When SnTiBa2S6 (Fm-3m) is calculated with DFT-LDA, the volume is 23 Å³ per atom.
When GaMgCu2S4 (I-42m) is calculated with hybrid DFT (HSE06), the calculated gap of one spin is 3.08 eV.
When Ga2ZnPd4Fe (P4/mmm) is calculated with DFT (r2SCAN), the field gradient Vzz (Fe) is 1.08 ×10²¹ V/m², the field gradient's asymmetry (Fe) is 0.00, the field gradient Vzz (Pd) is -1.72 ×10²¹ V/m², the field gradient's asymmetry (Pd) is 0.40, the quadrupole coupling size (Pd) is 27.5 MHz and the highest NQR line (Pd) is 8.01 MHz.
When Mn4ZnO8 (R-3m) is calculated with r2SCAN+U, the magnetic moment is 0.0 μB per atom.
We ran r2SCAN+U on Mn4CrO8 (C2/m) and found that its electron mass (along b) is 0.45 m_e, its electron mass (at 18° from c) is 1.6 m_e and its electron mass (at 18° from the normal to the bc plane) is 9.6 m_e.
When Mn2SO6H2 (C2/c) is calculated with hybrid DFT (HSE06), the calculated band gap is 4.8 eV.
We ran DFT (r2SCAN) on CdTeF6 (R-3) and found that its mean Bader charge (Cd) is 1.56 e, its mean Bader charge (Te) is 2.80 e and its mean Bader charge (F) is -0.73 e.
When a film of tetragonal SnO2(100) on orthorhombic Cu3AsS4(110) is calculated with r2SCAN+rVV10, the work of separation is 0.321 J/m², the shortest distance across is 2.20 Å and the interface dipole is 0.916 eV.
We ran mBEEF on PdPtFeTa (I-4m2) and found that its formation energy is -0.5 eV per atom.
When NaP5 (Pnma) is calculated with DFT (r2SCAN), the density is 2.33 g/cm³, the energy above competing phases is 10 meV/atom and the cohesive energy is 3.25 eV/atom.
When Ti4CaTe8 (R-3m) is calculated with r2SCAN+rVV10, the elastic constant (C11) is 75.9 GPa, the elastic constant (C12) is 20.5 GPa, the elastic constant (C13) is 18.1 GPa, the elastic constant (C33) is 36.7 GPa, the elastic constant (C44) is 17.3 GPa and the elastic constant (C14) is -7.9 GPa.
When CeHBr2 (R3m) is calculated with r2SCAN+rVV10, the magnetic moment is 0.0 μB per atom.
We ran hybrid DFT (HSE06) on interstitial Ag (Ag_i) in a-Al28.57Mg14.29O57.14 (site average) (remark: this method missed its lab check; a learned potential made the glass; only 3 of 6 sites gave a value; often inside a band) and found that its vertical level above valence band (charge +1 to +2) is -0.76 eV and its vertical level below conduction band (charge +1 to +2) is 6.03 eV.
When a (10-10)-oriented surface of Zn2AgAu2Sr (P-3m1) (15.4 Å thick) is calculated with DFT (PBEsol), the density of states within about 0.2 eV of the Fermi level is 0.374 states/eV per atom.
We ran DFT (r2SCAN) on AlCuGeTe4 (I-4) and found that its refractive indices for light polarised (across c) is 3.474 and its refractive indices for light polarised (along c) is 3.420.
When Fe2SbCl8 (C2/m) is calculated with r2SCAN+U+rVV10 shifted to the HSE06 gap, the refractive index at long wavelengths is 3.26, the electronic permittivity is 10.6, the refractive index at 589 nm is 1.96, the birefringence at long wavelengths is 2.849, the birefringence at 589 nm is 0.499 and the onset of direct absorption at 1 per μm is 0.45 eV.
We ran r2SCAN+D3(BJ) on chalcopyrite ZnGeAs2 (+3.6% isotropic strain within the (110) plane) and found that its energy relative to the unstrained cell is 26.71 meV/atom and its mean in-plane stress, positive in tension is 5.095 GPa.
We ran hybrid DFT (HSE06) on AlBa2SbS5 (Pnma) and found that its calculated least direct gap is 3.52 eV, its calculated band gap with spin-orbit coupling is 3.27 eV and its calculated least direct gap with spin-orbit coupling is 3.45 eV. Experimentally, AlBa2SbS5 (Pnma) has a band gap of 2.57 eV (powder, 295 K, diffuse reflectance).
We ran DFT (r2SCAN) on CrRh4 (I4/m) and found that its largest atomic moment is 2.74 μB, its magnetisation is 0.30 T, its size of the spin polarisation at Fermi level is 32 % and its lead of parallel spins over the best other order is 7.4 meV per magnetic atom.
We ran OFR2 on NaGe3P3 (Pmc21) and found that its calculated band gap is 1.2 eV. When it is measured, the optical gap is 2.06 eV (at an unstated temperature, by diffuse reflectance).
When Al2CaP2 (P63/mmc) is calculated with DFT (r2SCAN), the highest polar longitudinal frequency is 424 cm-1.
We ran hybrid DFT (HSE06) on MnNdO3 (Pnma) and found that its electronic permittivity is 5.20, its refractive index is 2.28, its birefringence is 0.093, its reflectance below the gap is 0.152 and its electronic polarisability is 8.41 Å³ per formula unit.
We ran r2SCAN+rVV10 on amorphous Al75Si18Y7 oxide (remark: a learned potential made the glass) and found that its density is 3.179 g/cm³, its Young's modulus is 130.275 GPa, its mean coordination of the cations is 4.560, its mean bond length is 1.830 Å and its formation energy is -3.210 eV/atom.
We ran DFT (r2SCAN) on Pt3NbLa2Ge4 (P-4m2) and found that its states at the Fermi level per eV per atom of its element (La 5d) is 0.32, its states at the Fermi level per eV per atom of its element (La 4f) is 0.048, its states at the Fermi level per eV per atom of its element (Nb 4d) is 1.29, its states at the Fermi level per eV per atom of its element (Pt 5d) is 0.19, its states at the Fermi level per eV per atom of its element (Ge 4s) is 0.032 and its states at the Fermi level per eV per atom of its element (Ge 4p) is 0.16.